Calculated properties

r2SCAN meta-GGA predicts that Rb₂InGaAs₂O (Cm) (under 4 GPa pressure) has a volume of 24 Å³ per atom. DD-PBE0 gives NaTlS5 (Cm) a calculated band gap of 2.6 eV. r2SCAN meta-GGA predicts that Sm₂Ru₃Si₅ (P4/mnc) has a mean Bader basin volume (Sm) of 17.4 Å³, a mean Bader basin volume (Ru) of 18.2 Å³ and a mean Bader basin volume (Si) of 15.0 Å³. r²SCAN+U+rVV10 predicts that KTlMnBr₄ (P2₁/m) has a field gradient Vzz (K) of 0.81 ×10²¹ V/m², a field gradient's asymmetry (K) of 0.96, a quadrupole coupling size (K) of 1.18 MHz, a highest NQR line (K) of 0.672 MHz, a field gradient Vzz (Tl) of -4.03 ×10²¹ V/m² and a field gradient's asymmetry (Tl) of 0.82. r2SCAN meta-GGA gives La₂TeO₅ (P2₁/c) a distance to the next valence band of 0.00 eV. r2SCAN meta-GGA gives Li₄ZnSe₃ (Cc) an electron density of states mass of 0.34 m_e, an effective density of conduction states at 300 K of 5e+18 per cm³, a distance to the next conduction band of 0.82 eV, a hole mass of 1.2 m_e, a hole density of states mass of 2.7 m_e and an effective density of valence states at 300 K of 1.1e+20 per cm³. r2SCAN meta-GGA predicts that MoAl₅(101̄1) (P321) (outermost layer Al (out of 7 Al), subsurface a half-occupied layer of Al, Al (out of Mo₂Al₃), Al (out of 6 Al), a half-occupied layer of Al, Al (out of MoAl₂), Mo (out of MoAl), 3 Al (out of 5 Al), Al, Al (out of MoAl₂), Mo (out of MoAl), a half-occupied layer of Al, 4 Al (out of 6 Al), Al, Mo₂Al₂ (out of Mo₂Al₃), a half-occupied layer of Al, 4 Al (out of 7 Al) and 2 Al) has a work function of 4.2 eV. r²SCAN+rVV10 gives Rb₂NaTmCl₆ (Fm3̄m) a highest NQR line (Cl) of 2.87 MHz. r²SCAN with HSE06 band edges gives a Sr-on-Y antisite (SrY) in Sr₆Y₂Al₄O₁₅ (C2) (remark: further charges may be stable) an emission width at 300 K (electron capture at charge 0) of 0.67 eV. r2SCAN meta-GGA predicts that Y5Sc4Mg (P2/m) has an elastic constant (C46) of 0.3 GPa. r²SCAN+U gives Rb₃Y₃NpO₈ (R3̄m) a site moments (Np) of 2.61 μB. HSE06 hybrid DFT gives Ta migration by the interstitial mechanism in Sc2O3 (Ia-3) (bixbyite, charge +2, unpaired electrons: 3) (remark: If the spin changes on the way, to 1 unpaired electrons, the barrier in r2SCAN could be as low as 2.02 eV; If the spin changes on the way, to 1 unpaired electrons, the barrier in HSE06 could be as low as 2.12 eV) a migration barrier (in all three dimensions) of 2.29 eV. HSE06 + SOC predicts that electrons in CsCu₂Cl₃ (Cmcm) has a Seebeck coefficient at 900 K (doping 1e+18 per cm³) of -518 μV/K, a Seebeck coefficient at 900 K (doping 1e+19 per cm³) of -322 μV/K and a Seebeck coefficient at 900 K (doping 1e+20 per cm³) of -143 μV/K. r²SCAN+U gives rhombohedral LaCrO₃ (evaluated at temperature T = 300 K) a lattice thermal conductivity within one 100 nm grain (a) of 3.0 W/(m K), a lattice thermal conductivity within one 100 nm grain (b) of 3.0 W/(m K) and a lattice thermal conductivity within one 100 nm grain (c) of 4.2 W/(m K). r2SCAN meta-GGA predicts that Y₆Pt₅Cu (Immm) has a unscreened plasma energy of free electrons of 5.27 eV, a least unscreened plasma energy over polarisations of 4.80 eV, a lowest plasmon of 10.93 eV, a plasmonic quality −ε1/ε2 at 633 nm of 0.40, a sunlight absorbed by an opaque piece of 39 % and a daylight through a 10 nm film of 46 %. HSE06 hybrid DFT gives Sn on Ga's site next to W on In's site in InGaZnO4 (P2/m) (an ordered alloy) (remark: Sn_Ga–W_In(+4) can rearrange into a lower defect; Sn_Ga–W_In(+4) may not be converged; W_In(+3) may not be converged) a binding energy (positive if they attract) (Fermi level at the valence band's top) of -0.76 eV and a binding energy (positive if they attract) (Fermi level at mid-gap) of -0.76 eV. r2SCAN meta-GGA predicts that Li₅NbO₅ (C2/c) has a rms displacement at 298 K (O, a) of 0.089 Å, a rms displacement at 298 K (O, b) of 0.100 Å and a rms displacement at 298 K (O, c) of 0.088 Å. r²SCAN+rVV10 predicts that Sr4Sb2N (I4/mmm) has a density of 4.67 g/cm³. r²SCAN+U gives NdMg₂FeO₆ (Pc) a bulk modulus of 144 GPa. r²SCAN+rVV10 predicts that a-Ge₂₀Se₇₃S₇ (at.%) (remark: a learned potential made the glass) has a density of 3.972 g/cm³, a Young's modulus of 12.233 GPa, a mean coordination of 2.400, a mean bond length of 2.355 Å and a formation energy of -0.104 eV/atom. r2SCAN meta-GGA gives VWMnCo9 (R3m) a density of 9.97 g/cm³, an energy above competing phases of 152 meV/atom, a cohesive energy of 4.79 eV/atom and a states at Fermi level of 0.75 per eV per atom. r2SCAN meta-GGA gives La₃Pd₈Cu (R3m) a states at the Fermi level of 0.33 per eV per atom. r²SCAN+rVV10 predicts that SrCeP₂ (R3̄m) has an elastic constant (C11) of 124 GPa, an elastic constant (C12) of 37.3 GPa, an elastic constant (C13) of 46.0 GPa, an elastic constant (C33) of 104 GPa, an elastic constant (C44) of 48.4 GPa and an elastic constant (C14) of 15.1 GPa. r2SCAN meta-GGA gives Hf₆BSb₂ (P6̄2m) an electrons per atom (filled shells, Sb 5p) of 3.5 and a band centre from the Fermi level (filled shells, Sb 5p) of -4.22 eV. r2SCAN meta-GGA gives TiO2 (C2/m) (on the lattice of ZrO2) (remark: without LO-TO splitting) a highest zone-center phonon of 668 cm⁻¹. Experiment gives unstrained TiO2 (rutile, P42/mnm) a highest zone-centre phonon of 826 cm⁻¹ (Raman). r²SCAN+rVV10 with HSE06 band edges predicts that a ZnS (111)A (F4̄3m)/CaCrO₄ (100) (I4₁/amd) stack has a valence offset (film less substrate) of 2.45 eV and a conduction offset (film less substrate) of 2.30 eV. r²SCAN+rVV10 predicts that C₂₀H₁₄OS (P2₁/m) has a mean Bader charge (C) of 0.01 e, a mean Bader charge (H) of 0.05 e, a mean Bader charge (O) of -1.21 e and a mean Bader charge (S) of 0.25 e. r2SCAN meta-GGA predicts that TaMnAl2 (P4mm) has a resistivity times mean free path along worst axis of 25.8 ×10⁻¹⁶ Ω m². r2SCAN meta-GGA gives Y₂Ga₂Al (Immm) a resistivity times mean free path along worst axis of 28.6 ×10⁻¹⁶ Ω m² and a spin polarisation of current of -12 %. r²SCAN+rVV10 predicts that NaSmSe₂ (R3̄m) (evaluated at temperature T = 300 K) has a frequency below which heat is carried in 100 nm grains (50%) of 70 cm-1 and a frequency below which heat is carried in 100 nm grains (90%) of 141 cm-1. HSE06 hybrid DFT gives a N-on-C substitution (NC) in 2H-SiC (P6₃mc) (remark: further charges may be stable) a transition level above valence band (+1/0) of 3.11 eV and a transition level below conduction band (+1/0) of 0.05 eV. Experimentally, SiC (6H, P63mc) has a defect level below the conduction band of 100 meV (for N, donor) and a defect level below the conduction band of 72 meV (single crystal, for N, donor, hexagonal site, N_D 7.8e18 cm-3, Hall effect). HSE06 hybrid DFT predicts that a Zr-on-Y substitution (ZrY) in YSc₃O₆ (Ia3̄) has a zero phonon line (hole capture at charge 0) of 5.06 eV, a relaxation energy (hole capture at charge 0) of 1.01 eV, a mean phonon energy (hole capture at charge 0) of 70 meV, a lower bound on the Huang Rhys factor (hole capture at charge 0) of 14.4, a classical barrier to nonradiative capture (hole capture at charge 0) of 4.09 eV and an emission peak if radiative (hole capture at charge 0) of 4.06 eV.